Q: What does r²SCANh+SOC give for rhombohedral Mg2 Pb3 S3 Se2 [R3m]?
A: The computed band gap is 0.90 eV.

Task: estimate the r2SCAN meta-GGA result for the (110) surface of V2RhPt3 [Pmm2] (8.7 Å film).
Answer: surface energy 2.22 J/m2

Task: estimate the r²SCAN+rVV10 result for Ca3Y4Te8 [C2/m].
Answer: mean Bader charge (Ca) 1.43 e, mean Bader charge (Y) 1.77 e and mean Bader charge (Te) -1.42 e

Q: What does HSE06 hybrid DFT give for RbBe2(BO3)F2 [R32]?
A: The computed least direct gap is 8.16 eV.
When it is measured, the optical gap is 7.75 eV (UV absorption edge).

Task: estimate the r2SCAN meta-GGA result for cubic As1 Cs2 F6 K1 [Fm$\bar{3}$m].
Answer: Poisson's ratio (Hill average) 0.297, longitudinal speed of sound in a polycrystal 3.847 km/s, transverse speed of sound in a polycrystal 2.066 km/s and elastic Debye temperature 254.7 K

Task: estimate the r2SCAN meta-GGA result for Ti2Ag4Ni2B [I4/mmm].
Answer: density 8.153 g/cm³, mean distance to the nearest neighbour 2.245 Å, lattice constant a 5.860 Å, lattice constant c 7.774 Å and mean distance from the Ag site to its first shell of neighbours 2.203 Å

Task: estimate the r2SCAN meta-GGA result for trigonal Ba$_2$Ag$_6$In intermetallic [P$\bar{3}$m1].
Answer: states at the Fermi level per eV per atom of its element (Ba 5d) 0.67, states at the Fermi level per eV per atom of its element (Ag 4d) 0.039, states at the Fermi level per eV per atom of its element (In 5s) 0.089 and states at the Fermi level per eV per atom of its element (In 5p) 0.76

Task: estimate the r2SCAN meta-GGA result for cubic sodium titanium arsenide Na$_8$TiAs$_4$ [Fd$\bar{3}$m].
Answer: electron effective mass 6.80 m_e

Task: estimate the r2SCAN meta-GGA result for BiScTeO6 [P-31c].
Answer: bulk over shear modulus 2.15, longitudinal sound speed 5.87 km/s, transverse sound speed 3.15 km/s, mean sound speed 3.51 km/s, Debye temperature 439 K and minimum lattice thermal conductivity 1.2 W/(m K)

Q: What does PBEsol + SOC give for cubic barium platinum phosphide BaPtP [P2$_1$3]?
A: The root mean square Fermi speed is 0.24 ×10⁶ m/s, the coupling weighted logarithmic mean phonon energy is 16 meV, the coupling weighted root mean square phonon energy is 22 meV, the lambda times mean square phonon energy is 170 meV², the phonon energy below which half of lambda lies is 14 meV and the highest phonon energy is 44 meV.

Task: estimate the rigid-ion Morse (force field) result for trigonal calcium magnesium oxide Ca$_2$MgO$_3$ [P$\bar{3}$m1].
Answer: volume 12.2 Å³/atom

Q: What does r2SCAN meta-GGA give for rhombohedral strontium palladium fluoride SrPdF$_6$ [R$\bar{3}$]?
A: The energy above hull is 37 meV/atom, the cohesive energy is 3.94 eV/atom and the density is 4.21 g/cm³.

Task: estimate the r²SCAN shifted to the HSE06 gap result for monoclinic lithium osmium technetium oxide Li$_4$OsTcO$_6$ [C2].
Answer: computed onset above band gap 0.04 eV, onset of direct absorption at 10 per μm 2.46 eV, direct absorption at 589 nm 0.76 per μm and efficiency of an ideal solar cell 0.5 μm thick by direct absorption 17.6 %

Task: estimate the r²SCAN+rVV10 result for C6H8MnN2O4S [Cmcm].
Answer: electrons per atom (filled shells, N 2p) 4.1, band centre from the valence band top (filled shells, N 2p) -6.77 eV, electrons per atom (filled shells, H 1s) 0.6, band centre from the valence band top (filled shells, H 1s) -7.32 eV, electrons per atom (filled shells, Mn 3d) 5.2 and band centre from the valence band top (filled shells, Mn 3d) -2.00 eV

Task: estimate the DFT-LDA result for S$_\text{As}$ (site 1 of 4) in tetragonal Al2 As7 B3 Ga2 [I$\bar{4}$m2] (7.14% S substitution) (remark: doubtful).
Answer: net spin moment of the cell 0.412 μB and largest spin moment on one atom 0.164 μB

Task: estimate the r²SCAN+rVV10 result for rhombohedral Sb8 Se9 [R$\bar{3}$m].
Answer: colour CIELAB (L*) 81, colour CIELAB (a*) -1, colour CIELAB (b*) -3 and colour CIELAB (C*) 3

Task: estimate the r²SCAN+U result for CaFe2(PO4)2(OH) [Pbam].
Answer: field gradient Vzz (Ca) 1.49 ×10²¹ V/m², field gradient's asymmetry (Ca) 0.02, quadrupole coupling size (Ca) 1.47 MHz, highest NQR line (Ca) 0.316 MHz, field gradient Vzz (H) 3.50 ×10²¹ V/m² and field gradient's asymmetry (H) 0.06

Q: What does r2SCAN meta-GGA give for monoclinic Ag$_4$Al$_5$ intermetallic [Cm]?
A: The electrons per atom (filled shells, Ag 4d) is 9.8, the band centre from the Fermi level (filled shells, Ag 4d) is -5.81 eV, the electrons per atom (filled shells, Al 3p) is 2.3 and the band centre from the Fermi level (filled shells, Al 3p) is -4.25 eV.

Q: What does r²SCAN+rVV10 give for the hexagonal Zr(0001)/antifluorite Ir$_2$P(100) interface?
A: The work of separation is 6.40 J/m², the shortest distance across is 2.59 Å and the contact potential is -0.749 eV.

Task: estimate the r2SCAN meta-GGA result for trigonal Ti$_4$Co$_2$Pt$_3$ intermetallic [P$\bar{3}$m1].
Answer: shear modulus 55.6 GPa, Young's modulus 151 GPa, Poisson ratio 0.36, density 11.1 g/cm³, hydrostatic bulk modulus 182 GPa and universal anisotropy index 2.2

Q: What does r²SCAN+rVV10 give for PbSbO2F [P21/m]?
A: The lowest optical phonon at the zone centre (negative if imaginary) is 48.51 cm⁻¹.

Q: What does r2SCAN meta-GGA give for orthorhombic scandium titanium oxide Sc$_2$TiO$_5$ [Cmc2$_1$]?
A: The band gap at 300 K in r2SCAN is 3.00 eV.

Task: estimate the GGA-PBEsol result for monoclinic strontium cadmium mercury arsenide Sr$_4$CdHgAs$_4$ [Cm] (-1% isotropic strain within the (001) plane).
Answer: lowest optical phonon at the zone centre (negative if imaginary) 51.67 cm⁻¹

Q: What does rVV10 give for h-BN [P63/mmc] (+3% shear strain between [0001] and [1-100])?
A: The computed band gap is 4.14 eV.
When unstrained BN (hexagonal, P63/mmc) is measured, the band gap is 5.8 eV (298 K).

Q: What does PET-OMat-S (machine-learned potential) give for Hg6SSe5 [P3m1]?
A: The lowest optical phonon at the zone centre (negative if imaginary) is 17.11 cm⁻¹.

Q: What does HSE06 hybrid DFT give for orthorhombic barium platinum oxide Ba$_2$PtO$_3$ [Immm]?
A: The computed least direct gap is 1.92 eV.

Q: What does r2SCAN meta-GGA give for tetragonal As1 Cu3 O4 [I$\bar{4}$2m]?
A: The density is 5.72 g/cm³, the energy above competing phases is 158 meV/atom and the cohesive energy is 3.94 eV/atom.

Task: estimate the r²SCAN+rVV10 result for a sheet of Sn3Pt2S10 [C2/m] (2 layers).
Answer: cleavage energy 0.29 J/m2

Q: What does r2SCAN meta-GGA give for cubic ruthenium beryllium silicide Ru$_2$BeSi [Fm$\bar{3}$m]?
A: The shear modulus is 138 GPa and the Young's modulus is 353 GPa.

Task: estimate the r²SCAN+rVV10 result for cubic lithium silver arsenide Li$_2$AgAs [F$\bar{4}$3m].
Answer: bulk modulus 61 GPa

Task: estimate the HSE06 hybrid DFT result for the (102) surface of BaLa2S4 [Pnma] (ending in BaS over Ba, from the bulk band edges).
Answer: surface ionization energy 5.15 eV

Task: estimate the PBEsol+D3(BJ) result for orthorhombic cadmium mercury oxide CdHgO$_2$ [Pmmn] (remark: doubtful: it includes the strain energy of another functional's geometry).
Answer: formation energy -0.66 eV/atom